NaGeP (R3m); r2SCAN (remark: without LO-TO splitting); ω_max(Γ) 368 cm^-1
SrGaGeH (P3m1, trigonal); PBEsol (remark: without LO-TO splitting); ω_max(Γ) 1135 cm^-1
AlBPSb (P3m1, trigonal); PBEsol (remark: without LO-TO splitting); ω_max(Γ) 660 cm^-1
pyrite-type RuS2; PBEsol (remark: without LO-TO splitting); ω_max(Γ) 438 cm^-1
TiH2 (P42/mnm, tetragonal); PBEsol (remark: without LO-TO splitting); ω_max(Γ) 1783 cm^-1
Al4PN3 (R3m); PET-OMat-S (machine-learned potential) (remark: without LO-TO splitting); ω_max(Γ) 729 cm^-1
antifluorite Li2Se; SCAN (remark: without LO-TO splitting); ω_max(Γ) 346 cm^-1
PdTe2 (P-3m1); r2SCAN (remark: without LO-TO splitting); ω_max(Γ) 179 cm^-1
CaB2O4 (C2/c, monoclinic); r2SCAN (remark: without LO-TO splitting); ω_max(Γ) 1499 cm^-1
MoCo2Al (P4/mmm, tetragonal); SevenNet-0 (machine-learned potential) (remark: without LO-TO splitting); ω_max(Γ) 325 cm^-1
GeSi3 (R3m, rhombohedral); PET-OMAD-S (machine-learned potential) (remark: without LO-TO splitting); ω_max(Γ) 488 cm^-1; vs expt.: Si0.75Ge0.25 (diamond-type random alloy, Fd-3m): highest zone-centre phonon 502 cm⁻¹ (film, 300 K, Raman scattering)
Hf2N2S (P63/mmc), -4.5% biaxial strain in the (0001) plane, other dimensions held; PET-OMat-S (machine-learned potential) (remark: without LO-TO splitting); ω_max(Γ) 715 cm^-1